DFT results

compound & symmetry & system & theory & remark & V/N [Å³/atom] & experimental value \\
\hline
Ba$_{2}$CsIO$_{6}$ & R-3, No. 148 & - & r2SCAN & - & 19 & - \\
La$_{8}$P$_{4}$S$_{3}$ & C2/m, No. 12 & - & PBEsol & - & 27 & - \\
KSr$_{3}$C$_{4}$O$_{12}$ & R32, No. 155 & - & r2SCAN & - & 15 & - \\
Pb$_{2}$Co & I4/mcm, No. 140 & - & HSE06 & - & 20 & - \\
Ga$_{3}$Co$_{2}$Fe$_{3}$ & R3m, No. 160 & - & r2SCAN & - & 12 & - \\
CuHgBeSe$_{3}$ & Imm2, No. 44 & - & PBEsol & - & 21 & - \\
GaCu$_{2}$La & R-3m, No. 166 & - & PBEsol & - & 19 & - \\
Ba2BiSbTe5 & Cmc21 & - & r2SCAN+rVV10 & - & 37 & - \\
β-cristobalite SiO2 & I-42d & - & rigid-ion Morse (force field) & doubtful & 17 & SiO2 (P3221): volume = 12.54 Å³/atom (diffraction) \\
zinc peroxide & Pa-3, No. 205 & +1% (001) biaxial strain & AM05 & - & 10 & - \\
TaF4 & I4/mmm & - & r2SCAN+rVV10+SOC & - & 13 & - \\
B2 VRu & Pm-3m & -3% biaxial strain in the (111) plane & HSE06 & - & 13 & unstrained VRu (Pm-3m): volume = 13.37 Å³/atom (diffraction) \\
MgCu2-type Fe$_{2}$Pr & - & - & r2SCAN & - & 18 & - \\
C$_{24}$H$_{24}$BN & I-42m, No. 121 & - & r2SCAN+rVV10 & - & 10 & - \\
strontium oxide & P6$_{3}$/mmc, No. 194 & - & AM05 & - & 20 & SrO (Fm-3m): volume = 17.19 Å³/atom (298 K, diffraction) \\
Ca3LaIn4 & P4/mmm & - & r2SCAN & - & 29 & - \\
AgCu3Zn4 & P4/mmm & -0.75% uniaxial strain along [001] & PET-OMat-S (machine-learned potential) & - & 14 & - \\
defect chalcopyrite zinc aluminum telluride & - & - & PBEsol & - & 30 & - \\
VCr$_{2}$O$_{6}$ & Pbcn, No. 60 & - & r2SCAN+U & - & 10 & - \\
Sc$_{6}$GeSe$_{5}$ & C2/m, No. 12 & - & r2SCAN & - & 21 & - \\
HfRb$_{2}$Cl$_{2}$I$_{4}$ & C2/m, No. 12 & -1% [100] uniaxial strain & HSE06 & - & 40 & - \\
EuTlPS$_{4}$ & Pnma, No. 62 & - & r2SCAN+rVV10 & - & 24 & - \\
TaAu5 & Cmmm & - & HSE06 & - & 18 & - \\
AlBP$_{2}$ & P-4m2, No. 115 & +0.5% (001) biaxial strain & MS2 & - & 16 & - \\
strontium arsenide & P-3m1, No. 164 & - & r2SCAN+rVV10 & - & 32 & - \\
wurtzite manganese sulfide & - & at 3 GPa & SevenNet-0 (machine-learned potential) & not the ground state & 21 & MnS (F-43m) at ambient pressure: volume = 21.95 Å³/atom (diffraction) \\
Cr$_{3}$Ta$_{2}$C$_{2}$N$_{3}$ & P3m1, No. 156 & -1.5% (0001) biaxial strain & SCAN+rVV10 & - & 9 & - \\
α-HgNa & - & at 1 GPa & PET-OMat-S (machine-learned potential) & - & 25 & HgNa (Cmcm) at ambient pressure: volume = 25.26 Å³/atom (diffraction) \\
H$_{4}$MnO$_{2}$F$_{2}$ & C2/m, No. 12 & - & r2SCAN+rVV10 & - & 9 & - \\
RuCuO$_{4}$ & P2$_{1}$/c, No. 14 & - & r2SCAN & - & 10 & - \\
Ru$_{3}$CrB$_{8}$ & Pmm2, No. 25 & - & PBEsol & - & 9 & - \\
sulfur & C222$_{1}$, No. 20 & -0.75% (001) biaxial strain & PET-OMAD-S+D3(BJ) (machine-learned potential) & - & 21 & unstrained S (Fddd): volume = 26.15 Å³/atom (293 K, diffraction) \\